[PET-OMAD-S (machine-learned potential)] KAgInCl6 [C2]: enthalpy of formation = -1.08 eV atom⁻¹
[r²SCAN] La2ThS5 [Pnma]: enthalpy of formation = -2.48 eV atom⁻¹
[r²SCAN] CuInGaO4 [R3m]: enthalpy of formation = -1.55 eV atom⁻¹
[r²SCAN] V4SnC2Sb [P-6m2]: enthalpy of formation = -0.37 eV atom⁻¹
[r²SCAN+rVV10] K3La3CeSe8 [R-3m]: enthalpy of formation = -2.02 eV atom⁻¹
[r²SCAN] rock-salt YAs [Fm-3m], no spin: enthalpy of formation = -1.82 eV atom⁻¹; vs lab value: YAs (Fm-3m): formation enthalpy = -324 kJ/mol (298 K, thermochemical tables)
[r²SCAN] SrAsF5 [Pbcm]: enthalpy of formation = -3.09 eV atom⁻¹
[r²SCAN+U+rVV10] CsMgMnBr5 [C2/c]: enthalpy of formation = -1.58 eV atom⁻¹
[r²SCAN+U] La2AlVO6 [P2_1/c]: enthalpy of formation = -3.48 eV atom⁻¹
[r²SCAN+U] LaYNpO6 [P-31c]: enthalpy of formation = -3.48 eV atom⁻¹
[r²SCAN+SOC] Zr4PdPt [P4/mmm]: enthalpy of formation = -0.64 eV atom⁻¹
[MACE-MPA-0 (machine-learned potential)] Sr2Ge4Sb3As [Cm]: enthalpy of formation = -0.29 eV atom⁻¹